Tables give the electron affinity of boron as 0.28 eV.

The element carbon has an electron affinity of 1.26 eV.

The electron affinity of nitrogen is not positive, as its atom forms no stable anion.

What is the electron affinity of oxygen? It is 1.46 eV.

What is the electron affinity of fluorine? It is 3.40 eV.

Neon has no positive electron affinity: its atomic anion is unbound.

In the gas phase, sodium has an electron affinity of 0.55 eV as a free atom.

Magnesium has no positive electron affinity: its atomic anion is unbound.

Aluminum has an electron affinity of 0.43 eV.

The element silicon has an electron affinity of 1.39 eV.